We ran r2SCAN on ScTaO4 (P21/c) and found that its calculated bandgap is 3.16 eV.
We ran SCAN+rVV10 on CdPo (F-43m) and found that its calculated bandgap is 0.00 eV.
We ran GW (G0W0@HSE06) on MgCdSi2P4 (I-4) and found that its calculated bandgap is 2.52 eV.
In the lab, CuInSSe (alloy, I-42d) shows a band gap of 1.2 eV. When CuInSSe (I212121) is calculated with r2SCAN, the calculated bandgap is 0.20 eV.
We ran vdW-DF-cx on Hg2SnGeAs4 (I-4) and found that its calculated bandgap is 0.00 eV.
We ran HSE06 on NaO2I (C2/c) and found that its calculated bandgap is 2.03 eV.
We ran HSE06 on LiAgIn2S4 (I-4) and found that its calculated bandgap is 2.37 eV.
We ran r2SCAN on Pa2AmO7 (R-3m) and found that its calculated bandgap is 0.36 eV.
When Ag2Zn2InGa (Pm) is calculated with PBEsol, the calculated bandgap is 0.00 eV.
We ran r2SCAN on aluminogermanate sodalite Na4Al3Ge3O12Cl and found that its calculated bandgap is 4.88 eV.
We ran HSE06 on Ga2AlAsTe3 (Cm) and found that its calculated bandgap is 0.84 eV.
We ran r2SCAN+rVV10 on YThAs2 (I41/amd) and found that its calculated bandgap is 0.00 eV.
We ran LDA on BiSbSSeTe (Pm) and found that its calculated bandgap is 0.19 eV.
We ran HSE06 on Sr3ScPt4 (P4/mmm) and found that its calculated bandgap is 0.00 eV.
When CdGaSbTe (R3m) is calculated with GW (G0W0@r2SCAN), the calculated bandgap is 0.73 eV.
When RbKO (P42/mmc) is calculated with HSE06, the calculated bandgap is 2.73 eV.